Computed values

Crystal & Symmetry & Case & Theory & Remark & Result & lab value \\
\hline
Rb$_{2}$NiTiS$_{4}$ & P$\bar{1}$, no. 2 & - & r²SCAN+rVV10 shifted to the HSE06 gap & - & theoretical absorption onset relative to the band gap 0.06 eV; absorption threshold for vertical transitions at α = 10 μm⁻¹ 2.69 eV; direct absorption coefficient at 589 nm 0.00 per μm; ideal solar cell efficiency η (thickness L = 0.5 μm, direct absorption) 9.9 % & - \\
TiTaVIr & F$\bar{4}$3m, no. 216 & - & DFT-r2SCAN & - & plasma energy 4.17 eV; √⟨v_F²⟩ 4.16 ×10⁵ m/s; ρ$_{0}$ × λ 12.7 ×10⁻¹⁶ Ω m²; spin polarization of the current -73 % & - \\
Ga2CrTe4 & P-3m1 & - & r²SCAN+rVV10 & - & Poisson's ratio 0.34; ρ 5.65 g/cc; bulk modulus 31.5 GPa & - \\
DyMnB$_{4}$(010) & Pbam, no. 55 & 2 B termination above Dy & DFT-r2SCAN & - & displacement of surface boron atoms away from the middle of the slab -0.11 Å & - \\
Cmcm CaSO4(100) on C2/m CuNbO3(110) & - & - & r²SCAN+rVV10 with HSE06 band edges & - & band offset VBM(film) − VBM(substrate) -2.15 eV; band offset CBM(film) − CBM(substrate) 3.83 eV & - \\
Fe2Rh6B & Fm-3m & - & DFT-r2SCAN & - & plasma energy 4.98 eV; √⟨v_F²⟩ 4.61 ×10⁵ m/s; ρ$_{0}$ × λ 9.74 ×10⁻¹⁶ Ω m²; spin polarization of the current 27 % & - \\
BaH$_{2}$ & Pnma, no. 62 & - & SCAN & - & cell volume per atom 18.4 A^3/atom & volume = 18.54 Å³/atom (diffraction) \\
CuNiF$_{5}$ & P$\bar{1}$, no. 2 & - & r²SCAN+U & - & dE_g/dP -63.4 meV/GPa; theoretical hydrostatic deformation potential of the gap (dE_g/dlnV) 2.63 eV; theoretical derivative of the smallest direct gap with respect to ln V 2.63 eV; volume dependence of the magnetic moment, ∂ln m/∂ln V 0.03; bulk modulus 41.4 GPa & - \\
Se & C222$_{1}$, no. 20 & - & r²SCAN+D3(BJ) & doubtful: it relaxed to a cell whose proportions differ from the given one's by over 8% & theoretical band-gap energy 1.50 eV & Se (hexagonal tellurium structure): band gap = 1.8 eV (298 K) \\
Ag2Ga2Te3Se & C2 & - & DFT-r2SCAN & - & powder SHG coefficient 113 pm/V; maximum SHG coefficient d for parallel pump and harmonic polarizations 165 pm/V; nonlinear optical Miller delta δ$_{M}$ 0.188 pm/V & - \\
Ba3BiSn2O9 & P-3m1 & - & DFT-r2SCAN & - & luminous transmittance T$_{lum}$ for a 10 nm thin film 86 %; width of the hyperbolic frequency range 0.53 eV; mean ε2 over 800–2500 nm (interband only, no Drude term) 0.00 & - \\
2H-WS2 & P63/mmc & - & HSE06 + SOC & - & intrinsic thermopower at 900 K -96 μV/K & - \\
LaMgIr & Pnma, no. 62 & - & DFT-r2SCAN & - & real part of the dielectric constant at a wavelength of 633 nm 2.0; imaginary relative permittivity (2nk) at 633 nm 20 & - \\
C8H20N6O4S2 & P-1 & - & r²SCAN+rVV10 & - & elastic constant C$_{44}$ 9.9 GPa; elastic constant C$_{55}$ 8.5 GPa; elastic constant C$_{66}$ 12.9 GPa; elastic constant C$_{14}$ 1.3 GPa; elastic constant C$_{15}$ 1.6 GPa; elastic constant C$_{16}$ -4.1 GPa & - \\
hexagonal perovskite barium nickelate & - & interstitial nickel, growth conditions most conducive to defect formation & r²SCAN with HSE06 band edges & - & defect formation energy at the valence band maximum (q = +1) -0.33 eV; defect formation energy at the valence band maximum (q = -1) 4.33 eV; defect formation energy at the valence band maximum (q = -2) 7.00 eV & - \\
CoZr6Cl15 & Im-3m & - & DFT-r2SCAN & - & Fröhlich polaron constant α of conduction electrons 2.74; conduction-band polaron binding energy 96 meV; electron-polaron mass m$_{pol}$ 2.6 m_0; hole–LO-phonon Fröhlich coupling α$_{h}$ 2.22; binding energy of the hole polaron 77 meV; hole-polaron mass m$_{pol}$ 1.4 m_0 & - \\